Calculated properties

In experiments on GaTe (P63/mmc), the smallest direct gap is 1.45 eV (film, optical transmission).
Q: What does HSE06 give for hexagonal GaTe (P63/mmc)?
A: The calculated E$_{g}$ is 0.95 eV.

Q: What does r2SCAN give for CN$_{2}$NbTa$_{2}$ (P3m1)?
A: The intrinsic resistivity at 300 K is 21.8 uOhm cm.

Task: estimate the WC result for L21 AlHfNi$_{2}$.
Answer: electronic density of states near the Fermi level (within about 0.2 eV) 0.708 states/eV per atom and avg. Fermi velocity v$_{F}$ 3.827 10⁵ m/s

Task: estimate the PBEsol result for GeRu$_{2}$Si (Fm$\bar{3}$m).
Answer: lowest ω$_{opt}$(Γ) (< 0 if imaginary) 192.1 cm^-1, electron-phonon coupling strength λ 0.163 and 300 K electron mean free path 35.27 nm

Task: estimate the r2SCAN result for O$_{24}$Pr$_{4}$Rh$_{7}$Sc$_{5}$ (P2$_{1}$) (remark: 4f moments left out).
Answer: magnetic moment 0.00 Bohr magnetons per atom

Task: estimate the PET-OMAD-S+D3(BJ) (machine-learned potential) result for a 2D slab of HfSSe (P3m1) (2 layers).
Answer: cleavage energy 0.70 J/m²

Q: What does r2SCAN give for Ti2Co2Si (Immm)?
A: The D$_{calc}$ is 6.12 g/cm^3, the decomposition energy (negative if stable) is 165 meV per atom, the cohesive energy is 5.16 eV/atom and the DOS at E$_{F}$ is 1.14 per eV per atom.

Task: estimate the MACE-MPA-0+D3(BJ) (machine-learned potential) result for a 2D slab of BiSbSe$_{2}$Te (C2/m) (2 layers).
Answer: cleavage energy 0.39 J/m²